Calculated properties

alpha-CrF4 in P42/mnm; r²SCAN+U+rVV10 shifted to the HSE06 gap; onset of direct absorption at 1 per μm 3.51 eV; theoretical onset above band gap 0.02 eV; onset of direct absorption at 10 per μm 5.33 eV; direct absorption at 589 nm 0.00 per μm; efficiency of an ideal solar cell 0.5 μm thick by direct absorption 1.0 %
MgTi4O3 in R-3m; r2SCAN; ratio of the second-greatest to the greatest of the three principal plasma energies 1; share of sunlight that a flat surface absorbs 54 %; transmittance of daylight through a film 10 nm thick 31 %; plasmonic quality −ε1/ε2 at 633 nm 0.00; reflectance at 633 nm 49 %; contrast of the reflectance between polarisations at 633 nm 5 points
CuAu6 in P4/mmm; r2SCAN (remark: metallic, and in good metals electrons carry most of the heat); electronic thermal conductivity by Wiedemann Franz at 300 K 120 W/(m K); bulk over shear modulus 7.09; longitudinal sound speed 3.15 km/s; transverse sound speed 1.09 km/s; mean sound speed 1.23 km/s; Debye temperature 140 K; minimum lattice thermal conductivity 0.43 W/(m K)
InGeTe3 in R-3, at 600 K; r²SCAN+rVV10; median speed (heat carriers along the best direction) 1.5 km/s; median lifetime (heat carriers along the best direction) 6.8 ps
Tb3NTe3 in P2_1/c; HSE06 (remark: 4f levels left out); theoretical band gap 1.72 eV
W2Se3Te in P-6m2; r²SCAN+D3(BJ); lowest optical phonon at the zone centre (negative if imaginary) 15.19 cm⁻¹
SrAg5Ge2 in Immm; r2SCAN; shear modulus 23.3 GPa; Young's modulus 63.0 GPa; Poisson ratio 0.35; density 7.78 g/cm³; hydrostatic bulk modulus 70.8 GPa; universal anisotropy index 2.1
MgGaAlF6 in P312; r²SCAN shifted to the HSE06 gap; onset of direct absorption at 1 per μm 6.06 eV; theoretical onset above band gap 0.18 eV; onset of direct absorption at 10 per μm 6.08 eV; direct absorption at 589 nm 0.00 per μm; efficiency of an ideal solar cell 0.5 μm thick by direct absorption 0.0 %
Fe4Co3, thin (001)-oriented layer, about 10 Å thick ({100} on the underlying cubic axes); MS-B86bl; work function 3.68 eV
Ag5SbS4 in Immm; r2SCAN; field gradient Vzz (Sb) -1.21 ×10²¹ V/m²; field gradient's asymmetry (Sb) 0.12; quadrupole coupling size (Sb) 15.9 MHz; highest NQR line (Sb) 4.75 MHz
amorphous Si53Na26Zr12Ti9 oxide; r²SCAN+rVV10 (remark: a learned potential made the glass); density 2.80 g/cm³
GdDyO2(OH)2 in Pm; r2SCAN; electron mass (along b) 0.49 m_e; electron mass (along a) 0.63 m_e; electron mass (normal to the ab plane) 0.71 m_e
K2CrWN4 in P1; r2SCAN; energy above hull 36 meV/atom; cohesive energy 4.67 eV/atom; density 4.58 g/cm³; formation energy with spin-orbit coupling -0.625 eV/atom
Ca2IrPd3Ge4 in P-4m2; r2SCAN; electrons per atom (filled shells, Ir 5d) 8.2; band centre from the Fermi level (filled shells, Ir 5d) -3.17 eV; electrons per atom (filled shells, Pd 4d) 9.3; band centre from the Fermi level (filled shells, Pd 4d) -3.83 eV; electrons per atom (filled shells, Ge 4s) 1.5; band centre from the Fermi level (filled shells, Ge 4s) -8.99 eV
K2Te2O5 in P2_1/c, at 300 K; r2SCAN; frequency below which heat is carried (50%) 35 cm-1; frequency below which heat is carried (90%) 137 cm-1
Ba2Rh2GeSi in P4mm; r²SCAN+rVV10; energy above hull 0.0 meV/atom; cohesive energy 4.96 eV/atom; density 5.77 g/cm³
K5AgO2S in P4/mmm, vacancy on the S sublattice (V_S), in the growth that favours it most; r²SCAN+rVV10 with HSE06 band edges (remark: further charges may be stable); formation energy with Fermi level at valence band top (charge +2) -1.87 eV; formation energy with Fermi level at valence band top (charge +1) -0.65 eV; formation energy with Fermi level at valence band top (charge 0) 1.47 eV
Zr3Pd4Sb4 in P-43m; r2SCAN; density 7.79 g/cm³; energy above competing phases 21 meV/atom; cohesive energy 4.77 eV/atom
Ba2AlSbSe5 in Cmc2_1; r²SCAN and r²SCAN+rVV10 (remark: signs depend on the cell's orientation); electrons' part of the Pockels coefficient (r51) -0.72 pm/V; electrons' part of the Pockels coefficient (r23) -0.67 pm/V; electrons' part of the Pockels coefficient (r33) -0.70 pm/V; electrons' part of the Pockels coefficient (r13) -0.56 pm/V; electrons' part of the Pockels coefficient (r42) -0.70 pm/V
Ca3AuSn3Ge2 in P-62m; r2SCAN; nearest neighbours (Sn–Ge) 2.89 Å; nearest neighbours (Au–Sn) 2.94 Å; nearest neighbours (Ca–Au) 3.08 Å
AgAl4 in R-3m, on the lattice of CoAl4; PBEsol; lowest optical phonon at the zone centre (negative if imaginary) 93.13 cm⁻¹
CuCl-IV; r2SCAN; mean electron mass 0.29 m_e; vs experiment: CuCl (F-43m): electron mass = 0.5 m_e (quoted handbook value)
In2Se3 in I4_1md, at 300 K; r²SCAN+rVV10; median free path (heat carriers) 20 nm; median speed (heat carriers) 1.3 km/s; median lifetime (heat carriers) 14 ps
Ca4InSb in P4/mmm, neutral antisite Sb on the Ca sublattice (Sb_Ca), 24-atom cell, from the pure elements; SevenNet-0 (machine-learned potential); defect formation energy 0.08 eV